| formula | space group | theory | volume in a learned potential, at its own relaxed structure [Å³ per atom] | formation energy in a learned potential, at its own relaxed structures [eV per atom] | energy above rivals in a learned potential, at its own relaxed structures [meV per atom] | experiment |
|---|---|---|---|---|---|---|
| O3Sc2 | C2/m, monoclinic | the learned potential PET-MAD, at its own relaxed structure and not DFT's | 12.77 | -3.712 | 165 | O3Sc2 (Ia-3): volume = 11.96 Å³/atom (diffraction), formation enthalpy = -1910.6 kJ/mol |
| F4Re | C2/m, monoclinic | the learned potential PET-MAD, at its own relaxed structure and not DFT's | 15.04 | -2.252 | -110 | - |
| MoNiIrSi2 | Pnma | the learned potential PET-OMATPES, at its own relaxed structure and not DFT's | 13.43 | -0.340 | 243 | - |
| Y2Ta2N5 | Cmcm | the learned potential PET-MAD, at its own relaxed structure and not DFT's | 12.49 | -1.602 | 54 | - |